Computed values

Q: What does DFT (PBEsol) give for wulfenite (PbMoO4) in I41/a (remark: without LO-TO splitting)?
A: The highest Γ-point phonon frequency is 860 cm-1.
As measured, it has a highest zone-centre phonon of 866 cm⁻¹ (powder, Raman).

Task: estimate the r2SCAN+U result for beta-Fe2O(PO4) in I41/amd.
Answer: largest altermagnetic band splitting 0.56 eV, average altermagnetic (AM) splitting of opposite-spin bands 0.206 eV and altermagnetic (AM) stabilisation energy ΔE = min(E_non-AM) − min(E_AM) 25.6 meV per magnetic atom

Task: estimate the PET-OMAD-S (machine-learned potential) result for Ta₂Mo₃Co₃ in Amm2 (under 3 GPa pressure).
Answer: volume 13.9 A^3/atom

Task: estimate the a learned potential, at 300 K with vibrations, on a structure that the potential relaxed and DFT didn't result for La3Pd3Sb4 in I-43d.
Answer: finite-temperature volume V at 300 K (MLIP, vibrations included) 24.74 A^3/atom

Task: estimate the HSE06 hybrid DFT result for Ra2SrI6 in P-62m.
Answer: computed lowest direct bandgap 3.75 eV

Q: What does AM05 give for La2YAl3O9 in Cmmm?
A: The hole conductivity effective mass (directional harmonic mean) is 0.856 mₑ.

Q: What does r2SCAN meta-GGA give for SrAuSn in P63/mmc?
A: The largest atomic magnetic moment is 0.12 μ_B, the saturation magnetic polarisation J_s is 0.07 T, the absolute spin polarisation at the Fermi level is 36 % and the energetic preference for ferromagnetism over the lowest-lying alternative ordering is 31 meV per magnetic atom.

Q: What does r2SCAN meta-GGA give for zinc blende SnGe ((001)-plane biaxial strain: -1.5%)?
A: The DOS within ~0.2 eV of E_F is 0.013 states/eV per atom, the E(ε) − E(0) is 4.217 meV/atom and the half-trace of the in-plane stress tensor (compression negative) is -1.524 GPa.

Task: estimate the DFT (PBE) result for TiNbN in P3m1.
Answer: volume 13.1 A^3/atom

Q: What does r2SCAN fit to orders, Monte Carlo give for Cs₂HgPdF₆ in Fm3̄m (transition: Néel)?
A: The Néel temperature from energy mapping is 53 K.

Task: estimate the r2SCAN meta-GGA result for Ca2NiAs in Cmcm.
Answer: magnetic moment per atom 0.00 μB/atom

Q: What does r2SCAN meta-GGA give for BaMg₃TiN₄ in I4₁/a?
A: The volume is 14.0 A^3/atom.

Q: What does r2SCAN meta-GGA give for Zr₂Cu₂Zn in P4/mbm?
A: The magnetic moment per atom is 0.00 μB/atom.

Q: What does optB86b-vdW give for LiOH in P3₁12?
A: The density is 1.81 g/cc and the energy relative to competing phases is 82 meV/atom.
Experimentally, LiOH (P4/nmm) has a density of 1430 kg/m³, or 1.43 g/cm³.

Task: estimate the r2SCAN meta-GGA result for MnCr2Se4 in Fd-3m.
Answer: largest atomic magnetic moment 4.24 μ_B, saturation magnetic polarisation J_s 0.85 T and energetic preference for ferromagnetism over the lowest-lying alternative ordering 37 meV per magnetic atom

Q: What does r2SCAN meta-GGA give for W₄Co₁₁Al₅ in I4/m?
A: The density is 10.21 g/cc, the energy relative to competing phases is 52 meV/atom, the E_coh is 5.31 eV/atom and the electronic DOS g(E_F) is 0.23 per eV per atom.

Q: What does SCAN give for Sr₂ZrNbO₆ in I4/m (remark: doubtful: it includes the strain energy of another functional's geometry)?
A: The energy relative to the P4/mmm phase is -16.70 meV/atom.

Task: estimate the DFT (PBEsol) result for FeSi-type RuSi in P213.
Answer: Hill shear modulus 111.0 GPa, Hill-averaged Young's modulus 287.1 GPa, c11 331.5 GPa, c12 181.2 GPa and c44 144.3 GPa

Q: What does PET-OMat-S+D3(BJ) (machine-learned potential) give for a sheet of Sn2S3Se in Pmn21 (1 layer)?
A: The cleaving energy is 0.33 J m⁻².

Task: estimate the r2SCAN meta-GGA result for CaCu₃Ni₄O₁₂ in Im3̄ (NM calculation).
Answer: computed band gap E_g 0.00 eV

Task: estimate the r2SCAN+rVV10 result for Tl11Sm11In2Se24 in P-3m1.
Answer: density 7.07 g/cc and energy relative to competing phases 19 meV/atom

Task: estimate the r2SCAN meta-GGA result for BaMgMnN₂ in P4/nmm.
Answer: volume 15.2 A^3/atom

Task: estimate the r2SCAN+rVV10 result for Ba₂BiTe in I4₁/amd.
Answer: density 5.36 g/cc and E_coh 3.77 eV/atom

Task: estimate the r2SCAN meta-GGA result for In₅GaAlN₇ in R3m.
Answer: computed minimum direct band gap 0.231 eV

Q: What does HSE06 hybrid DFT give for green phase BaY₂CuO₅?
A: The computed band gap E_g is 3.78 eV.

Task: estimate the PBE against the same mixture result for NaCaScF₆ in P3 (compare: mixture).
Answer: E(compound) − E(competing-phase mixture) in DFT-PBE 74 meV/atom

Task: estimate the the learned potential PET-MAD, at its own relaxed structure and not DFT's result for Zr₂ZnN in P6₃/mmc.
Answer: volume after relaxation with a machine learning potential 16.07 A^3/atom, ML-potential energy of formation for structures optimised with the same potential -1.081 eV/atom and ΔE_MLIP vs. competing phases (all phases MLIP-relaxed) 124 meV/atom

Q: What does HSE06 hybrid DFT give for NaCuSnTe2 in P4/nmm?
A: The computed band gap E_g is 0.85 eV.

Q: What does an independent-particle absorption spectrum (PBEsol, shifted to HSE06's gap) give for LuAgMgS₃ in R3m (gap: HSE06, wavelength: 589, thickness: 500)?
A: The computed blueshift of the optical absorption onset from the electronic band gap is 0.90 eV, the refractive index n (λ = 589 nm) is 2.74 and the birefringence at 589 nm is 0.109.

Q: What does rVV10 give for an ultrathin sheet of WSeTe in P6₃mc (layer count 3)?
A: The cleaving energy is 0.54 J m⁻².

Q: What does DFT (PBEsol) give for B2 CoGa in Pm3̄m (in the unit cell of CoAl) (remark: without LO-TO splitting)?
A: The highest Γ-point phonon frequency is 253 cm-1.

Task: estimate the r2SCAN+rVV10 result for HC(NH2)2SnBr3 in Amm2.
Answer: formation energy from the elements -0.48 eV/atom